MgSnPAs in Cc was studied in mBJ, where its theoretical band gap Eg equals 1.67 eV. Within DFT-r2SCAN, LiScC in F-43m is found to have a theoretical band gap Eg of 1.25 eV. CaN2Ti in Pmmn was studied in DFT-HSE06, where its theoretical band gap Eg equals 1.80 eV. Ni2Mo3O8 in P63mc (on the r2SCAN+U structure) was studied in mTASK, where its theoretical band gap Eg equals 1.73 eV. When Ni2Mo3O8 (P63mc) is measured, the band gap is 1.7 eV (polar hexagonal A2Mo3O8 (kamiokite type), single crystal, optical transmittance). InGaAs2 in Cm (+1.5% biaxial strain in the (001) plane) was studied in r2SCAN+rVV10, where its theoretical band gap Eg equals 0.31 eV. In experiments on Ga0.5In0.5As (alloy, F-43m), the band gap is 0.72 eV (polycrystal, 300 K, direct, n = 5e16 to 2.5e18 cm-3, photoconductivity). Within DFT-HSE06, Au2S3Si in Cmc21 is found to have a theoretical band gap Eg of 1.88 eV. AlPSeZn in R3m was studied in WC, where its theoretical band gap Eg equals 2.09 eV. Bi2InMnO6 in P1 was studied in DFT-HSE06, where its theoretical band gap Eg equals 2.51 eV.